[r²SCAN+rVV10 shifted to the HSE06 gap] Sr2CeHfAs4 in P2/m: RI (long-wavelength limit) = 4.12, ε_inf = 17.0, refractive index n (λ = 589 nm) = 3.17, long-wavelength Δn = 0.624, birefringence (λ = 589 nm) = 0.264, optical absorption edge at 1 μm⁻¹ (direct transitions only) = 0.70 eV
[r²SCAN+rVV10 shifted to the HSE06 gap] Pb3GeBr8 in R-3m: RI (long-wavelength limit) = 2.25, ε_inf = 5.05, refractive index n (λ = 589 nm) = 2.37, long-wavelength Δn = 0.075, birefringence (λ = 589 nm) = 0.087, Abbe number (ν_d) = 14
[r²SCAN shifted to the HSE06 gap] LiTlPaS3 in Cmcm: RI (long-wavelength limit) = 2.31, ε_inf = 5.35, refractive index n (λ = 589 nm) = 2.44, long-wavelength Δn = 0.114, birefringence (λ = 589 nm) = 0.139, optical absorption edge at 1 μm⁻¹ (direct transitions only) = 2.35 eV
[r²SCAN shifted to the HSE06 gap] orthorhombic barium plumbate: RI (long-wavelength limit) = 2.59, ε_inf = 6.73, refractive index n (λ = 589 nm) = 2.34, long-wavelength Δn = 0.050, birefringence (λ = 589 nm) = 0.067, optical absorption edge at 1 μm⁻¹ (direct transitions only) = 1.05 eV
[r²SCAN shifted to the HSE06 gap] HfNbO4 in I41md: RI (long-wavelength limit) = 2.25, ε_inf = 5.04, refractive index n (λ = 589 nm) = 2.28, long-wavelength Δn = 0.124, birefringence (λ = 589 nm) = 0.345, optical absorption edge at 1 μm⁻¹ (direct transitions only) = 1.71 eV
[r²SCAN+rVV10 shifted to the HSE06 gap] Ca4MgTe5 in R-3m: RI (long-wavelength limit) = 2.48, ε_inf = 6.15, refractive index n (λ = 589 nm) = 2.66, long-wavelength Δn = 0.004, birefringence (λ = 589 nm) = 0.006, optical absorption edge at 1 μm⁻¹ (direct transitions only) = 3.44 eV
[r²SCAN shifted to the HSE06 gap] La4CrOSe6 in Pmn21: RI (long-wavelength limit) = 2.62, ε_inf = 6.88, refractive index n (λ = 589 nm) = 2.72, long-wavelength Δn = 0.046, birefringence (λ = 589 nm) = 0.103, optical absorption edge at 1 μm⁻¹ (direct transitions only) = 1.86 eV
[r²SCAN+rVV10 shifted to the HSE06 gap] perchlorotrisilane (Si3Cl8) in F-43c: RI (long-wavelength limit) = 1.74, ε_inf = 3.02, refractive index n (λ = 589 nm) = 1.77, Abbe number (ν_d) = 35, optical absorption edge at 1 μm⁻¹ (direct transitions only) = 5.90 eV, calculated blueshift of the absorption onset from the bandgap = 0.00 eV
[r²SCAN shifted to the HSE06 gap] KPaVO5 in C2/c: RI (long-wavelength limit) = 2.01, ε_inf = 4.05, refractive index n (λ = 589 nm) = 2.22, long-wavelength Δn = 0.146, birefringence (λ = 589 nm) = 0.329, optical absorption edge at 1 μm⁻¹ (direct transitions only) = 2.46 eV
[r²SCAN shifted to the HSE06 gap] Be2Sn2AsP3 in C2: RI (long-wavelength limit) = 3.14, ε_inf = 9.87, refractive index n (λ = 589 nm) = 3.57, long-wavelength Δn = 0.138, birefringence (λ = 589 nm) = 0.234, optical absorption edge at 1 μm⁻¹ (direct transitions only) = 2.35 eV
[r²SCAN shifted to the HSE06 gap] Ca3Pb(CO3)4 in R32: RI (long-wavelength limit) = 1.70, ε_inf = 2.89, refractive index n (λ = 589 nm) = 1.72, long-wavelength Δn = 0.168, birefringence (λ = 589 nm) = 0.179, Abbe number (ν_d) = 44
[r²SCAN+rVV10 shifted to the HSE06 gap] Ag2CO3 in C2/c: RI (long-wavelength limit) = 1.98, ε_inf = 3.91, refractive index n (λ = 589 nm) = 2.03, long-wavelength Δn = 0.184, birefringence (λ = 589 nm) = 0.205, optical absorption edge at 1 μm⁻¹ (direct transitions only) = 3.35 eV
[r²SCAN shifted to the HSE06 gap] cesium tetraperoxotantalate (Cs3Ta(O2)4) in I-42m: RI (long-wavelength limit) = 1.69, ε_inf = 2.86, refractive index n (λ = 589 nm) = 1.71, long-wavelength Δn = 0.079, birefringence (λ = 589 nm) = 0.081, Abbe number (ν_d) = 56
[r²SCAN+U shifted to the HSE06 gap] Co3Sb4O6F6 in R3: RI (long-wavelength limit) = 1.90, ε_inf = 3.60, refractive index n (λ = 589 nm) = 1.95, long-wavelength Δn = 0.002, birefringence (λ = 589 nm) = 0.002, Abbe number (ν_d) = 27
[r²SCAN shifted to the HSE06 gap] Ba4TiIrO8 in Cmmm: RI (long-wavelength limit) = 2.23, ε_inf = 4.98, refractive index n (λ = 589 nm) = 2.34, long-wavelength Δn = 0.033, birefringence (λ = 589 nm) = 0.082, optical absorption edge at 1 μm⁻¹ (direct transitions only) = 1.77 eV
[r²SCAN shifted to the HSE06 gap] disodium tellurate (Na2TeO4) in Pbcn: RI (long-wavelength limit) = 1.73, ε_inf = 2.99, refractive index n (λ = 589 nm) = 1.76, long-wavelength Δn = 0.082, birefringence (λ = 589 nm) = 0.092, Abbe number (ν_d) = 35
[r²SCAN+U shifted to the HSE06 gap] TlU3O9 in Cmmm: RI (long-wavelength limit) = 2.12, ε_inf = 4.50, refractive index n (λ = 589 nm) = 2.20, long-wavelength Δn = 0.050, birefringence (λ = 589 nm) = 0.057, Abbe number (ν_d) = 19
[r²SCAN+rVV10 shifted to the HSE06 gap] LiYCdCl6 in P-31c: RI (long-wavelength limit) = 1.80, ε_inf = 3.23, refractive index n (λ = 589 nm) = 1.83, long-wavelength Δn = 0.020, birefringence (λ = 589 nm) = 0.021, Abbe number (ν_d) = 38
[r²SCAN shifted to the HSE06 gap] Zn3(BO3)2 in P-1: RI (long-wavelength limit) = 1.68, ε_inf = 2.82, refractive index n (λ = 589 nm) = 1.70, long-wavelength Δn = 0.076, birefringence (λ = 589 nm) = 0.079, Abbe number (ν_d) = 58 [measured: Zn3(BO3)2 (phase not stated): refractive index 1.72 (at 589 nm, greatest principal value)]
[r²SCAN+rVV10 shifted to the HSE06 gap] Sr2HfSe4 in Pbam: RI (long-wavelength limit) = 2.52, ε_inf = 6.35, refractive index n (λ = 589 nm) = 2.79, long-wavelength Δn = 0.125, birefringence (λ = 589 nm) = 0.322, optical absorption edge at 1 μm⁻¹ (direct transitions only) = 2.26 eV
[r²SCAN shifted to the HSE06 gap] Ac4O4Se3 in Amm2: RI (long-wavelength limit) = 2.49, ε_inf = 6.19, refractive index n (λ = 589 nm) = 3.00, long-wavelength Δn = 0.845, birefringence (λ = 589 nm) = 1.876, optical absorption edge at 1 μm⁻¹ (direct transitions only) = 2.33 eV
[r²SCAN+rVV10 shifted to the HSE06 gap] Tb6IrI10 in P-1: RI (long-wavelength limit) = 2.97, ε_inf = 8.82, refractive index n (λ = 589 nm) = 2.47
[r²SCAN+rVV10 shifted to the HSE06 gap] HgIn2NpCl6 in R3: RI (long-wavelength limit) = 2.01, ε_inf = 4.03, refractive index n (λ = 589 nm) = 2.31, long-wavelength Δn = 0.108, birefringence (λ = 589 nm) = 0.291, optical absorption edge at 1 μm⁻¹ (direct transitions only) = 2.12 eV
[r²SCAN+rVV10 shifted to the HSE06 gap] GaAlTeS in P3m1: RI (long-wavelength limit) = 2.69, ε_inf = 7.25, refractive index n (λ = 589 nm) = 2.97, long-wavelength Δn = 0.143, birefringence (λ = 589 nm) = 0.086, optical absorption edge at 1 μm⁻¹ (direct transitions only) = 1.95 eV
[r²SCAN shifted to the HSE06 gap] SrZn(SO4)2 in R-3: RI (long-wavelength limit) = 1.68, ε_inf = 2.84, refractive index n (λ = 589 nm) = 1.70, long-wavelength Δn = 0.015, birefringence (λ = 589 nm) = 0.015, Abbe number (ν_d) = 80
[r²SCAN+rVV10 shifted to the HSE06 gap] Sr2CaMgSe4 in P2/m: RI (long-wavelength limit) = 2.26, ε_inf = 5.12, refractive index n (λ = 589 nm) = 2.38, long-wavelength Δn = 0.007, birefringence (λ = 589 nm) = 0.010, Abbe number (ν_d) = 15
[r²SCAN+U shifted to the HSE06 gap] CaY2VO6 in P1: RI (long-wavelength limit) = 1.99, ε_inf = 3.96, refractive index n (λ = 589 nm) = 2.04, long-wavelength Δn = 0.101, birefringence (λ = 589 nm) = 0.111, Abbe number (ν_d) = 28
[r²SCAN+rVV10 shifted to the HSE06 gap] Mn3GeS7 in P1: RI (long-wavelength limit) = 3.16, ε_inf = 9.98, refractive index n (λ = 589 nm) = 3.73, long-wavelength Δn = 0.590, birefringence (λ = 589 nm) = 1.153, optical absorption edge at 1 μm⁻¹ (direct transitions only) = 1.34 eV
[r²SCAN shifted to the HSE06 gap] CuSn(BO3)2 in P-1: RI (long-wavelength limit) = 1.80, ε_inf = 3.23, refractive index n (λ = 589 nm) = 1.82, long-wavelength Δn = 0.135, birefringence (λ = 589 nm) = 0.148, Abbe number (ν_d) = 48
[r²SCAN shifted to the HSE06 gap] sanguite (potassium trichlorocuprate(II)) in P21/c: RI (long-wavelength limit) = 1.79, ε_inf = 3.21, refractive index n (λ = 589 nm) = 1.86, long-wavelength Δn = 0.251, birefringence (λ = 589 nm) = 0.329, Abbe number (ν_d) = 12 [measured: refractive index 1.653 (at 589 nm, least principal value)]
[r²SCAN shifted to the HSE06 gap] LiTlCrO4 in P63: RI (long-wavelength limit) = 2.06, ε_inf = 4.25, refractive index n (λ = 589 nm) = 2.16, long-wavelength Δn = 0.017, birefringence (λ = 589 nm) = 0.022, Abbe number (ν_d) = 14
[r²SCAN+rVV10 shifted to the HSE06 gap] Tl3GeTe3 in P-1: RI (long-wavelength limit) = 3.54, ε_inf = 12.5, refractive index n (λ = 589 nm) = 4.34, long-wavelength Δn = 0.131, birefringence (λ = 589 nm) = 0.709, optical absorption edge at 1 μm⁻¹ (direct transitions only) = 1.35 eV